Calculated properties

PtV₂Se₆ in C2/m, Vac_Se× (next to 3 V), cell size N_atoms = 27
functional: r²SCAN+D3(BJ)
density of states within about 0.4 eV of the Fermi level: 0.321 states/eV per atom
spin polarisation near the Fermi level: 69.71 %
net spin moment of the cell: 8.045 μB
largest spin moment on one atom: 1.646 μB

Mg₀.₆Ti₀.₄O₁.₄/4H-SiC
functional: r²SCAN with hybrid band edges
remark: a learned potential made the glass
hole barrier: 2.552 eV

Y3Si5 on Si(111), with segregated Pd
functional: r²SCAN with HSE06 band edges
remark: this method failed its lab check
electron barrier: 0.19 eV
hole barrier: 0.93 eV

L21 HfNi₂Sn
functional: HISS
volume: 15 Å³/atom
observed: volume 15.19 Å³/atom (diffraction)

Ba₂CaUO₆ in P2₁/c
functional: DFT-r2SCAN
r2SCAN gap without the coupling: 2.45 eV

BiInO₃ in R3c, conduction-band electrons
functional: HSE06 + spin-orbit coupling
highest power factor over relaxation time (300 K): 14 ×10¹⁰ W/(m K² s)
highest power factor over relaxation time (600 K): 30 ×10¹⁰ W/(m K² s)
highest power factor over relaxation time (900 K): 36 ×10¹⁰ W/(m K² s)

Bi2InCrO6 in P21/c
functional: r²SCAN+U
electron density of states mass: 0.46 m_e
effective density of conduction states at 300 K: 7.9e+18 per cm³
distance to the next conduction band of its spin: 1.37 eV
distance to the conduction bottom of the other spin: 0.42 eV
hole mass: 2.5 m_e
hole density of states mass: 1.9 m_e

Cs₃CrF₇ in Pbam
functional: r²SCAN+U
nearest neighbours (Cr–F): 1.83 Å
nearest neighbours (Cs–F): 2.99 Å

C₆H₁₄P₄O₄Te₂ in P1̄, biaxial ε∥ = -1.2%, (001) plane
functional: rVV10
mean electron mass: 0.89 m_e

TiMnRhSi in F4̄3m, absolute temperature 600 K
functional: DFT-r2SCAN
cubic forces at classical thermal displacements percent of harmonic: 14
four phonon percent of heat carrying phonons scattering: 11
tunnelling percent of conductivity: 1

P21/m Pt6Si5(001) on I41/amd NbBO4(100)
functional: r²SCAN+rVV10
remark: this method failed a lab check: work of separation
work of separation: 1.47 J/m²

Mn₂Al₃In in Fmmm
functional: DFT-PBEsol
bulk modulus: 104 GPa

Ag₃InAl₂Se₆ in I4̄, pressure: 2 GPa
functional: DFT-HSE06
theoretical smallest direct gap: 1.877 eV

AlTi15O32 in Amm2
functional: r²SCAN+U
theoretical band gap: 0.1 eV

Ag₂InAlSe₄ in I4̄
functional: DFT-HSE06
theoretical smallest direct gap: 1.596 eV

K₃Bi₃PuS₈ in R3̄m
functional: DFT-HSE06
theoretical least direct gap: 1.87 eV

ScOCl, Te_Cl in a sheet, sublattice concentration 1/8
functional: HISS
remark: doubtful
ionization energy: 7.3 eV

Ca2PdZn3 in R-3m
functional: MACE-MPA-0 (machine-learned potential)
bulk modulus: 55 GPa

Rb2NaFeBr6 in Immm, spins parallel
functional: DFT-PBEsol
lattice constant a: 7.582 Å
lattice constant b: 7.582 Å
lattice constant c: 10.72 Å
density: 3.929 g/cm³
mean distance to the nearest neighbour: 2.808 Å

C16H26Cu2N4O12 in P-1
functional: r²SCAN+rVV10
elastic constant (C24): 0.0 GPa
elastic constant (C25): -2.7 GPa
elastic constant (C26): -1.5 GPa
elastic constant (C34): 9.9 GPa
elastic constant (C35): 28.1 GPa
elastic constant (C36): 5.7 GPa

MgHgSn₂P₄ in I4̄
functional: DFT-HSE06
energy of formation: -0.2 eV/atom

BiMgTiO₅ in P2₁/c
functional: DFT-HSE06
theoretical band gap with spin-orbit coupling: 0.00 eV

Na2SeS in P63mc
functional: GW (G₀W₀@r²SCAN)
theoretical smallest direct gap: 2.765 eV

Ca₃AgIn₃Sn₂ in P6̄2m
functional: DFT-r2SCAN
interband ε2 (3 eV): 13
interband ε2 (5 eV): 4.3